When NaSbS2 (C2/c) is calculated with HSE06, the calculated band gap is 1.62 eV. In the lab, it shows an optical gap of 1.73 eV (at room temperature, by diffuse reflectance, on a powder). We ran r2SCAN+rVV10 on cubic BaSi2S5 (Fd-3m, #227) and found that its calculated band gap is 3.03 eV. We ran HSE06 on triclinic PbPd2Pa2S6 (P-1, #2) and found that its calculated band gap is 1.55 eV. We ran r²SCAN on orthorhombic Y12Ni5Ga (Immm, #71) and found that its calculated band gap is 0.00 eV. When rhombohedral Pb3(AsO4)Br3 (R3m, #160) is calculated with r2SCAN+rVV10, the calculated band gap is 3.92 eV. We ran GGA-PBEsol on tetragonal ScZr2Pt2 (I4/mmm, #139) and found that its calculated band gap is 0.00 eV. We ran BLYP on monoclinic MnGe3SSe3 (Cm, #8) (remark: not the ground state) and found that its calculated band gap is 0.23 eV. When wolframite-type gallium orthoniobate is calculated with r2SCAN+D3(BJ)-ATM, the calculated band gap is 3.61 eV. When tetragonal MnNi5P (P4/mmm, #123) is calculated with HSE12, the calculated band gap is 0.00 eV. We ran r²SCAN on cubic U2Ni21B6 (Fm-3m, #225) and found that its calculated band gap is 0.00 eV. When trigonal RaMnSeO6 (P312, #149) (external pressure of 6 GPa) is calculated with GGA-PBEsol, the calculated band gap is 0.51 eV. When monoclinic ZnBe2Te3 (Cc, #9) is calculated with HSE06, the calculated band gap is 2.77 eV.